mercuric molybdate [C2/c], +2.4% biaxial strain in the (100) plane / hybrid DFT (HSE06) / computed energy band gap 3.67 eV
ordered AlAs0.4Sb0.6 [I-4m2] / mBJ / computed energy band gap 1.44 eV
Sn2OF2 [C2/m] / hybrid DFT (HSE06) / computed energy band gap 3.13 eV
ReIn6O12 [R-3] / hybrid DFT (HSE06) / computed energy band gap 1.52 eV
Ni3Rh [Pm-3m] / hybrid DFT (HSE06) / computed energy band gap 0.00 eV
Fe6La4O15 [Cm] / hybrid DFT (HSE06) / computed energy band gap 3.26 eV
Rb6O(AsO4)Cl [F-43m] / hybrid DFT (HSE06) / computed energy band gap 2.87 eV
RhFe5Ti6 [Cmmm] / DFT (r2SCAN) / computed energy band gap 0.00 eV
Ga4CuNi2Y(11-20) [R-3m], 4.1 Å film / hybrid DFT (HSE06) / computed energy band gap 0.00 eV
NiFe3Mn(11-20) [R3m], 6.1 Å film / HSE12s / computed energy band gap 0.00 eV
Nb3Ti2CN4 [P-6m2] / hybrid DFT (HSE06) / computed energy band gap 0.00 eV
6H-zinc monosulfide [P63mc], -2% biaxial strain in the (10-10) plane / hybrid DFT (HSE06) / computed energy band gap 3.38 eV; vs observed: unstrained ZnS (6H, P63mc): band gap = 3.84 eV
potassium lutetium double tungstate [C2/c] / rVV10 / computed energy band gap 3.41 eV
YScTe3 [P21/m] / r2SCAN+rVV10 / computed energy band gap 0.66 eV
Sc4SiBr6 [Pbam] / hybrid DFT (HSE06) / computed energy band gap 0.00 eV
orthorhombic strontium metaplumbate, on the r2SCAN structure / G0W0@PBE / computed energy band gap 1.42 eV; vs observed: band gap = 1.76 eV (optical)
hübnerite (manganese tungsten oxide) / r2SCAN+U / computed energy band gap 2.58 eV
ordered In0.2Al0.8P0.2As0.8 [R3m], -0.75% uniaxial strain along [0001] / OFR2 / computed energy band gap 1.01 eV
CdK2SbH(100) [P21/m], 14.1 Å film / DFT (r2SCAN) / computed energy band gap 1.11 eV
AlGeAs [Imm2] / hybrid DFT (HSE06) / computed energy band gap 1.30 eV
hcp elemental cadmium, at 1.5 GPa / DFT (r2SCAN) / computed energy band gap 0.00 eV; vs observed: Cd (P63/mmc) at ambient pressure: band gap = 0 eV (a metal, no gap)
RhSr2O3 [Immm] / hybrid DFT (HSE06) / computed energy band gap 1.41 eV
VSc2AsO8 [Amm2] / DFT (r2SCAN) / computed energy band gap 3.54 eV
Rb2In2Sb2O [C2/m] / hybrid DFT (HSE06) / computed energy band gap 1.16 eV
L10 iron platinum, at 12 GPa / hybrid DFT (HSE06) / computed energy band gap 0.00 eV
orthorhombic LaBCO / DFT (r2SCAN) / computed energy band gap 0.00 eV
V2MoO8 [Cmm2], +1% uniaxial strain along [100] / hybrid DFT (HSE06) / computed energy band gap 2.18 eV
Au4MgBa2Sb3 [P-4m2] / r2SCAN+rVV10 / computed energy band gap 0.00 eV
C10H14CdN8O2 [P-1] / hybrid DFT (HSE06) / computed energy band gap 6.03 eV
FeNi9In2 [P4/mmm] / hybrid DFT (HSE06) / computed energy band gap 0.00 eV
ThMgNa2Te4 [P2/m] / hybrid DFT (HSE06) / computed energy band gap 1.71 eV
GaAu3Ba [I4mm], on the lattice of BaAu3Si / r2SCAN+SOC / computed energy band gap 0.00 eV